Computed values

[r²SCAN with HSE06 band edges] kesterite Ag2ZnSnS4, tin monovacancy: trap level E_t − E_v (1-/2-) = 1.25 eV, trap depth E_c − E_t (1-/2-) = 0.38 eV
[r²SCAN with HSE06's shift] amorphous Ge25Si6Te41Se28 (remark: a learned potential made the glass; this method failed a lab check: Tauc gap, between like materials): computed Tauc gap = 0.883 eV
[DFT-r2SCAN] Ba2Pt4SnAs3 (P-4m2, No. 115): V_zz(Ba) = -2.61 ×10²¹ V/m², asymmetry parameter η of the Ba EFG tensor = 0.45, Ba quadrupolar coupling magnitude = 14.9 MHz, highest Ba NQR frequency = 7.69 MHz, V_zz(Sn) = -16.3 ×10²¹ V/m², asymmetry parameter η of the Sn EFG tensor = 0.00
[DFT-r2SCAN] V6NiRu (Pm-3, No. 200): E_form = -0.23 eV atom⁻¹
[r²SCAN+rVV10] CsHo2Ag3Te5 (Cmcm, No. 63): per-atom electron population of the occupied Cs(5p) states = 6.0, normalized first moment of the occupied Cs 5p projected density of states about the VBM = -8.82 eV, per-atom electron population of the occupied Ag(4d) states = 9.9, normalized first moment of the occupied Ag 4d projected density of states about the VBM = -4.38 eV, per-atom electron population of the occupied Ho(5d) states = 1.9, per-atom electron population of the occupied Te(5s) states = 1.7
[DFT-r2SCAN] Ti3WGa2 (P4/mmm, No. 123): ε_2^inter(3 eV) = 17, ε_2^inter(5 eV) = 15
[DFT-r2SCAN] BeSiAsP (Cc, No. 9): magnetic moment per atom = 0.00 μB/atom
[DFT-r2SCAN] Fe4Ni2GeSi (P-4m2): magnetic moment per atom = 1.37 μB/atom
[r²SCAN+U+rVV10] Co(BF4)2 (C2/c, No. 15): E_form = -2.81 eV atom⁻¹
[r²SCAN+rVV10] Tl5Se2Cl (P4/ncc, No. 130): normalized first moment of the occupied Cl 3p projected density of states about the VBM = -3.82 eV
[DFT-r2SCAN] Y3Cu2Al7 (R-3m), (11-26) surface: E_vac − E_F = 3.78 eV
[DFT-HSE06] In4Se (I4/m, No. 87): computed E_gap = 0.00 eV
[DFT-r2SCAN] Pd2AgBi (Fm-3m, No. 225): r.m.s. velocity on the Fermi surface = 8.43 10⁵ m/s, plasma frequency along the a axis = 5.92 eV, b-axis plasma frequency = 5.92 eV, ω_p,c = 5.92 eV
[DFT-r2SCAN] LaFeCoP2 (I-4m2): N(E_F) = 0.45 per eV per atom
[r²SCAN with HSE06 band edges] Al2Mo3O12 (Pbcn, No. 60), silicon atom occupying an aluminum lattice site, in the growth that favours it most (remark: further charges may be stable): energy of formation for net charge +1 with the electron chemical potential at the VBM = -1.73 eV, energy of formation for net charge 0 with the electron chemical potential at the VBM = 1.94 eV
[DFT-r2SCAN] BaBiF5 (C2/c, No. 15): B/G = 3.05, longitudinal wave speed c_L = 3.93 km/s, shear wave velocity = 1.88 km/s, mean sound velocity v_m = 2.11 km/s, Debye temperature θ_D = 250 K, κ_ph,min = 0.68 W/m·K
[DFT-HSE06] alforsite (Ba5(PO4)3Cl): high-frequency relative permittivity = 2.86, optical index n = 1.69, refractive index anisotropy (Δn) = 0.000, below-bandgap Fresnel reflectance = 0.066, electronic polarizability α_e = 32.2 Å³ per formula unit [observed: refractive index 1.694 (alforsite, apatite type, at 589 nm, along c, synthetic)]
[DFT-HSE06] Ag2InGaTe4 (I-4, No. 82), vanadium atom occupying a gallium lattice site: acceptor ionization energy (0/1-) = 0.93 eV, trap depth E_c − E_t (0/1-) = 0.20 eV
[MS1] LaCoSi (I41md, No. 109): near-Fermi-level density of states (DOS, window half-width ≈ 0.2 eV) = 0.686 states/eV per atom
[DFT-r2SCAN] LaP2 (Cc, No. 9): distance to the convex hull = 0.0 meV per atom, E_coh per atom = 4.84 eV atom⁻¹, crystal density = 4.78 g/cm3 [observed: density 4.86 g/cm³ (high-temperature LaAs2 type, single crystal)]
[r²SCAN shifted to the HSE06 gap] TbYbS3 (Cmcm) (remark: 4f levels left out): computed absorption onset relative to the band gap = 0.09 eV, photon energy at which the direct absorption coefficient reaches 10 μm⁻¹ = 1.83 eV, direct absorption coefficient at 589 nm = 58 per μm, ideal solar cell efficiency for a 0.5 μm thick absorber with direct absorption only = 26.9 %
[r²SCAN and HSE06] SrCrSeO6 (C2, No. 5): stiffness coefficient c11 = 273 GPa, stiffness coefficient c12 = 110 GPa, stiffness coefficient c13 = 58.5 GPa, stiffness coefficient c22 = 252 GPa, stiffness coefficient c23 = 54.8 GPa, stiffness coefficient c33 = 137 GPa
[HSE06+D3] As2O3 (Cc, No. 9): atomic volume = 16.0 Å^3/atom [observed: As2O3 (P21/c): volume 15.30 Å³/atom (diffraction)]
[DFT-r2SCAN] Sr3Cu2Al7 (R-3m): spectral width of the hyperbolic regime = 0.00 eV, average interband contribution to Im(ε) in the 800–2500 nm range = 39
[AM05] MgZr3As (Pm-3m): atomic volume = 24.9 Å^3/atom
[DFT-HSE06] RaCoO2Cl (Cmcm, No. 63): computed minimum direct band gap = 3.71 eV, computed E_g (with SOC) = 3.71 eV
[DFT-r2SCAN] Ca2HfO4 (Pbam, No. 55), neutral hafnium monovacancy, Hf-rich: energy of formation with atoms fixed at their unrelaxed positions = 17.78 eV, net moment change = 2 Bohr magnetons
[DFT-r2SCAN] antiperovskite Sc3AlC (Pm-3m), (100) surface, ending in ScAl over Sc2C: E_vac − E_F = 3.30 eV
[DFT-PBEsol] Pb2TiSnO6 (Fm-3m, No. 225): bulk modulus B = 176 GPa
[DFT-r2SCAN] Sc6SbAs5 (C2/m, No. 12): stiffness coefficient c44 = 67.8 GPa, stiffness coefficient c55 = 68.0 GPa, stiffness coefficient c66 = 56.0 GPa, stiffness coefficient c15 = -16.9 GPa, stiffness coefficient c25 = 17.4 GPa, stiffness coefficient c35 = 0.2 GPa
[DFT-r2SCAN] SrAg4Zn2 (I4/mmm, No. 139): unscreened plasma energy of the conduction electrons = 5.57 eV, minimum unscreened ħω_p over polarizations = 5.45 eV, ħω of the lowest plasmon = 7.22 eV, localised surface plasmon Q factor (−ε_1/ε_2) for 633 nm light = 1.2, solar absorptance at zero transmittance = 25 %, visible light transmittance of a 10 nm film = 30 %
[r²SCAN with HSE06 band edges] BaLa2PtO5 (P4/mbm, No. 127), magnesium atom occupying a lanthanum lattice site (remark: further charges may be stable): zero-phonon line (ZPL) for electron capture at q = 0 = 3.10 eV, lattice relaxation energy for electron capture by the 0 charge state = 0.64 eV, average phonon energy for electron capture in charge state 0 = 69 meV, lower limit on the Huang–Rhys factor for electron capture by a center of charge 0 = 9.3, classical ΔE_b for nonradiative electron capture at charge 0 = 2.35 eV, free-to-bound emission peak (radiative electron capture, initial q = 0) = 2.46 eV